First-principles data

We ran r²SCAN on Sc5Mg4Hf in P4/mmm and found that its convex hull distance ΔE_hull is 19 meV/atom, its cohesive energy is 3.35 eV per atom, its electronic density of states at the Fermi level N(EF) is 0.82 per eV per atom, its bare Sommerfeld coefficient is 19.3 mJ/(mol K²), its density ρ is 3.55 g/cm3 and its spin-orbit-corrected formation energy per atom is -0.015 eV per atom.
We ran r2SCAN+rVV10 on monoclinic silicon arsenide (SiAs) and found that its constant-volume heat capacity (Cv, 50 K) is 10.2 J/(mol K), its constant-volume heat capacity (Cv, 100 K) is 22.4 J/(mol K), its constant-volume heat capacity (Cv, 200 K) is 37.0 J/(mol K), its constant-volume heat capacity (Cv, 298 K) is 43.0 J/(mol K), its constant-volume heat capacity (Cv, 600 K) is 48.0 J/(mol K) and its constant-volume heat capacity (Cv, 1000 K) is 49.2 J/(mol K).
We ran r2SCAN+U+rVV10 on monoclinic V₂AgBr₈ in C2/m and found that its convex hull distance ΔE_hull is 108 meV/atom, its electronic density of states at the Fermi level N(EF) is 0.48 per eV per atom, its bare Sommerfeld coefficient is 12.5 mJ/(mol K²) and its density ρ is 4.13 g/cm3.
When tetragonal CoIrGe₄ in P4/mmm is calculated with PBEsol+DMFT, the Sommerfeld coefficient is 5.976 mJ/(mol K²).
When hexagonal Mo₂TeSe₃ in P6̄m2 is calculated with r2SCAN+rVV10, the phonon contribution to the entropy (T = 50 K) is 15.6 J/(mol K), the phonon contribution to the entropy (T = 100 K) is 55.2 J/(mol K), the phonon contribution to the entropy (T = 200 K) is 129.6 J/(mol K), the phonon contribution to the entropy (T = 298 K) is 182.4 J/(mol K), the phonon contribution to the entropy (T = 600 K) is 283.2 J/(mol K) and the phonon contribution to the entropy (T = 1000 K) is 358.2 J/(mol K).
When trigonal MnNiSe₂ in P3̄m1 is calculated with r²SCAN, the phonon contribution to the entropy (T = 50 K) is 13.6 J/(mol K), the phonon contribution to the entropy (T = 100 K) is 49.2 J/(mol K), the phonon contribution to the entropy (T = 200 K) is 106.0 J/(mol K), the phonon contribution to the entropy (T = 298 K) is 143.6 J/(mol K), the phonon contribution to the entropy (T = 600 K) is 211.6 J/(mol K) and the phonon contribution to the entropy (T = 1000 K) is 262.4 J/(mol K).
When tetragonal Ga₂CuTe₄ in I4̄2m is calculated with r2SCAN+rVV10, the convex hull distance ΔE_hull is 39 meV/atom, the cohesive energy is 3.17 eV per atom, the electronic density of states at the Fermi level N(EF) is 0.48 per eV per atom, the bare Sommerfeld coefficient is 7.98 mJ/(mol K²), the density ρ is 5.89 g/cm3 and the spin-orbit-corrected formation energy per atom is -0.284 eV per atom.
When cubic Ni₃ZnS₄ in P4̄3m is calculated with PBEsol+DMFT, the Sommerfeld coefficient is 21.920 mJ/(mol K²).
We ran r²SCAN on rhombohedral Rh₉Sc₂Y in R3̄m and found that its convex hull distance ΔE_hull is 67 meV/atom, its cohesive energy is 5.66 eV per atom, its electronic density of states at the Fermi level N(EF) is 0.91 per eV per atom, its bare Sommerfeld coefficient is 25.6 mJ/(mol K²) and its density ρ is 9.34 g/cm3.
We ran PBEsol+DMFT on hexagonal MoC₂ in P6/mmm (at the lattice parameters of MoB₂) and found that its Sommerfeld coefficient is 5.670 mJ/(mol K²).
When orthorhombic Pt₅FeCr₆ in Immm is calculated with PBEsol+DMFT, the Sommerfeld coefficient is 83.64 mJ/(mol K²).
When Ag2F5 in C2/c is calculated with r²SCAN, the convex hull distance ΔE_hull is 53 meV/atom, the cohesive energy is 2.65 eV per atom, the electronic density of states at the Fermi level N(EF) is 0.30 per eV per atom, the bare Sommerfeld coefficient is 4.90 mJ/(mol K²) and the density ρ is 5.12 g/cm3.
When tetragonal MnV₄ in I4/m (double counting: fixed, bands: r2scan, kelvin: 600) is calculated with r2SCAN+DMFT at 600 K with a fixed double counting, the magnetic-ion contribution to the states at the poorer edge of the DMFT gap (0 if there is no gap or a wide band sets it) is 0.00 % and the electronic heat capacity coefficient by DMFT is 15.5 mJ/(mol K²).
When LaSc2Rh in P4/mmm is calculated with r²SCAN, the convex hull distance ΔE_hull is 74 meV/atom, the cohesive energy is 4.84 eV per atom, the electronic density of states at the Fermi level N(EF) is 1.10 per eV per atom, the bare Sommerfeld coefficient is 10.40 mJ/(mol K²) and the density ρ is 5.88 g/cm3.
We ran r²SCAN on orthorhombic SnZn₃Ti₄ in Pmma and found that its convex hull distance ΔE_hull is 52 meV/atom, its cohesive energy is 3.58 eV per atom, its electronic density of states at the Fermi level N(EF) is 0.46 per eV per atom, its bare Sommerfeld coefficient is 8.72 mJ/(mol K²), its density ρ is 6.43 g/cm3 and its spin-orbit-corrected formation energy per atom is -0.275 eV per atom.
When monoclinic Ag₂Cu₄Y₃ in C2/m is calculated with r²SCAN, the convex hull distance ΔE_hull is 46 meV/atom, the cohesive energy is 3.96 eV per atom, the electronic density of states at the Fermi level N(EF) is 0.59 per eV per atom, the bare Sommerfeld coefficient is 12.42 mJ/(mol K²) and the density ρ is 7.00 g/cm3.
When YCoGe (Pnma) is measured, the band gap is 0 eV (a metal, no gap) and the Sommerfeld coefficient is 6.6 mJ/(mol K²) (below 10 K, from the specific heat, on a single crystal). When YCoGe in P-62m is calculated with PBEsol+DMFT at 600 K with a fixed double counting, paramagnetic, the calculated paramagnetic-phase band gap from dynamical mean-field theory is 0.0 eV, the DMFT mass enhancement 1/Z is 2.10, the electronic specific heat coefficient γ per formula unit from dynamical mean-field theory is 9.7 mJ/(mol K²), the maximum instantaneous local moment along a single axis (DMFT) is 1.59 Bohr magnetons and the DMFT long-time local moment along one axis in the paramagnetic state, maximum over sites is 0.70 Bohr magnetons.
We ran r2SCAN+rVV10 on trigonal Y₃TeSe₂ in P3̄m1 and found that its convex hull distance ΔE_hull is 45 meV/atom, its cohesive energy is 5.36 eV per atom, its electronic density of states at the Fermi level N(EF) is 0.51 per eV per atom, its bare Sommerfeld coefficient is 7.26 mJ/(mol K²), its density ρ is 6.03 g/cm3 and its spin-orbit-corrected formation energy per atom is -1.865 eV per atom.
When orthorhombic Cu₃Ho₂RbS₅ in Cmcm is calculated with r²SCAN, the phonon contribution to the entropy (T = 50 K) is 56 J/(mol K), the phonon contribution to the entropy (T = 100 K) is 148 J/(mol K), the phonon contribution to the entropy (T = 200 K) is 294 J/(mol K), the phonon contribution to the entropy (T = 298 K) is 393 J/(mol K), the phonon contribution to the entropy (T = 600 K) is 579 J/(mol K) and the phonon contribution to the entropy (T = 1000 K) is 717 J/(mol K).
We ran r²SCAN on NdAl3(BO3)4 in C2/c and found that its phonon contribution to the entropy (T = 50 K) is 8 J/(mol K), its phonon contribution to the entropy (T = 100 K) is 42 J/(mol K), its phonon contribution to the entropy (T = 200 K) is 138 J/(mol K), its phonon contribution to the entropy (T = 298 K) is 238 J/(mol K), its phonon contribution to the entropy (T = 600 K) is 488 J/(mol K) and its phonon contribution to the entropy (T = 1000 K) is 714 J/(mol K).
When tetragonal CuIr₅ in P4/mmm (at the lattice parameters of Ni₅Cu) is calculated with PBEsol+DMFT, the Sommerfeld coefficient is 8.178 mJ/(mol K²).
We ran r²SCAN on YRh2B2C in I4/mmm and found that its convex hull distance ΔE_hull is 0.0 meV/atom, its cohesive energy is 6.51 eV per atom, its electronic density of states at the Fermi level N(EF) is 0.34 per eV per atom, its bare Sommerfeld coefficient is 4.74 mJ/(mol K²) and its density ρ is 7.42 g/cm3.
We ran r2SCAN+rVV10 on cubic Ca₂As in Fm3̄m and found that its convex hull distance ΔE_hull is 75 meV/atom, its cohesive energy is 3.60 eV per atom, its electronic density of states at the Fermi level N(EF) is 0.39 per eV per atom, its bare Sommerfeld coefficient is 2.79 mJ/(mol K²) and its density ρ is 3.07 g/cm3.
We ran r²SCAN on YPd4Al8 in I4/mmm and found that its convex hull distance ΔE_hull is 38 meV/atom, its cohesive energy is 4.54 eV per atom, its electronic density of states at the Fermi level N(EF) is 0.25 per eV per atom, its bare Sommerfeld coefficient is 7.5 mJ/(mol K²) and its density ρ is 5.82 g/cm3.
When rhombohedral Zr₄PbS₈ in R3̄m is calculated with r2SCAN+rVV10, the convex hull distance ΔE_hull is 39 meV/atom, the cohesive energy is 5.60 eV per atom, the electronic density of states at the Fermi level N(EF) is 0.40 per eV per atom, the bare Sommerfeld coefficient is 12.2 mJ/(mol K²), the density ρ is 4.30 g/cm3 and the spin-orbit-corrected formation energy per atom is -1.608 eV per atom.
When hexagonal Ti₄Zr₃ in P6₃/m is calculated with r²SCAN, the convex hull distance ΔE_hull is 55 meV/atom, the cohesive energy is 5.06 eV per atom, the electronic density of states at the Fermi level N(EF) is 0.94 per eV per atom, the bare Sommerfeld coefficient is 15.47 mJ/(mol K²) and the density ρ is 5.54 g/cm3.
We ran r²SCAN on trigonal Zr₂HfC₃ in P3̄m1 and found that its phonon contribution to the entropy (T = 50 K) is 4.2 J/(mol K), its phonon contribution to the entropy (T = 100 K) is 22.2 J/(mol K), its phonon contribution to the entropy (T = 200 K) is 67.2 J/(mol K), its phonon contribution to the entropy (T = 298 K) is 107.4 J/(mol K), its phonon contribution to the entropy (T = 600 K) is 196.8 J/(mol K) and its phonon contribution to the entropy (T = 1000 K) is 269.4 J/(mol K).
When orthorhombic MgSnPBi in I2₁2₁2₁ is calculated with PET-OMAD-S (machine-learned potential), the lowest zone-centre optic mode frequency (negative when imaginary) is 40.68 cm^-1, the coefficient of linear expansion at 300 K averaged over the three principal axes is 12.40 ppm/°C, the average Grüneisen parameter at 300 K is 1.152, the isobaric heat capacity at 300 K is 94.40 J/(mol K) and the 298.15 K entropy is 154.36 J/(mol K).
We ran r²SCAN on monoclinic Au₃CaSi₂ in C2/m and found that its convex hull distance ΔE_hull is 52 meV/atom, its cohesive energy is 4.03 eV per atom, its electronic density of states at the Fermi level N(EF) is 0.34 per eV per atom, its bare Sommerfeld coefficient is 4.86 mJ/(mol K²), its density ρ is 9.84 g/cm3 and its spin-orbit-corrected formation energy per atom is -0.436 eV per atom.
When orthorhombic PtLa in Cmcm is calculated with r²SCAN, the constant-volume heat capacity (Cv, 50 K) is 31.6 J/(mol K), the constant-volume heat capacity (Cv, 100 K) is 44.0 J/(mol K), the constant-volume heat capacity (Cv, 200 K) is 48.2 J/(mol K), the constant-volume heat capacity (Cv, 298 K) is 49.2 J/(mol K), the constant-volume heat capacity (Cv, 600 K) is 49.8 J/(mol K) and the constant-volume heat capacity (Cv, 1000 K) is 49.8 J/(mol K).
When orthorhombic InPt₇B₂ in C222 is calculated with r²SCAN, the convex hull distance ΔE_hull is 0.0 meV/atom, the cohesive energy is 5.82 eV per atom, the electronic density of states at the Fermi level N(EF) is 0.39 per eV per atom, the bare Sommerfeld coefficient is 9.3 mJ/(mol K²), the density ρ is 17.29 g/cm3 and the spin-orbit-corrected formation energy per atom is -0.326 eV per atom.
When CoNiCu10 in C2/m is calculated with PBEsol+DMFT, the Sommerfeld coefficient is 45.31 mJ/(mol K²).